Calculated properties

hexagonal Ga1 Ni1 in #191 by r2SCAN meta-GGA => E$_{form}$ -0.40 eV per atom [lab value: Ga1 Ni1 (Pm-3m): formation enthalpy -89.81 kJ/mol (powder, 298 K, direct synthesis calorimetry)]
monoclinic Hf1 I4 in #15 by r²SCAN+rVV10 => E$_{form}$ -1.02 eV per atom [lab value: formation enthalpy -493.7 kJ/mol (298.15 K)]
Fe$_{0.75}$Ni$_{0.25}$Ta$_2$O$_6$ in #136, configurationally random alloy by r²SCAN+U => E$_{form}$ -2.85 eV per atom
double perovskite Ca₂MnWO₆ by r²SCAN+U => E$_{form}$ -2.79 eV per atom
trigonal Mg8 S1 Se7 in #156 by PET-OMat-S (machine-learned potential) => E$_{form}$ -1.27 eV per atom
orthorhombic Ag5 F2 O4 Se1 in #38 by r2SCAN meta-GGA => E$_{form}$ -0.60 eV per atom
GdAlO3 perovskite in Pnma by HSE06 hybrid DFT => E$_{form}$ -3.40 eV per atom [lab value: formation enthalpy -1785 kJ/mol (perovskite, 298 K)]
monoclinic Al3 Bi1 O6 Sb2 in #12 by DFT (PBEsol) => E$_{form}$ -1.98 eV per atom
AuAsTe2 in P2 by r²SCAN+rVV10 => E$_{form}$ 0.07 eV per atom
LiCuNpO4 in Imma by r2SCAN meta-GGA => E$_{form}$ -2.30 eV per atom
orthorhombic Co2 Zn1 Zr6 in #71 by r2SCAN meta-GGA => E$_{form}$ -0.14 eV per atom
cubic Ba1 La1 Na1 O6 W1 in #216 by HSE06 hybrid DFT => E$_{form}$ -2.68 eV per atom
cubic Ba2 Ir1 Se6 Zn1 in #225 by SCAN+rVV10 => E$_{form}$ -0.85 eV per atom
cubic Cl8 Na6 Sn1 in #225 by r²SCAN+rVV10 => E$_{form}$ -1.94 eV per atom
tetragonal Na2 Se4 Si1 Zn1 in #125 by r²SCAN+rVV10 => E$_{form}$ -0.91 eV per atom
rhombohedral Rb1 Sb1 Sn1 in #160 by PBEsol+D3(BJ) => E$_{form}$ -0.34 eV per atom
trigonal Ag1 Ho1 S2 in #156 by r²SCAN+rVV10 => E$_{form}$ -1.56 eV per atom
CaFe2O4-type SrIn$_2$O$_4$ by RPBE => E$_{form}$ -1.77 eV per atom
orthorhombic As8 Mg3 Zn9 in #24 by r²SCAN+rVV10 => E$_{form}$ -0.34 eV per atom
monoclinic Al4 As3 Ga2 P3 in #8 by DFT (PBEsol) => E$_{form}$ -0.45 eV per atom
tetragonal Al2 Rh1 Sr1 Zn1 in #107 by optB88-vdW => E$_{form}$ -0.57 eV per atom
monoclinic Cl3 H2 I1 Rb6 in #12 by r²SCAN+rVV10 => E$_{form}$ -1.47 eV per atom
Na2MnGe2S6 in Cc by r2SCAN meta-GGA => E$_{form}$ -0.87 eV per atom
trigonal Cr1 Cu1 I6 Rb2 in #164 by DFT (PBEsol) => E$_{form}$ -0.92 eV per atom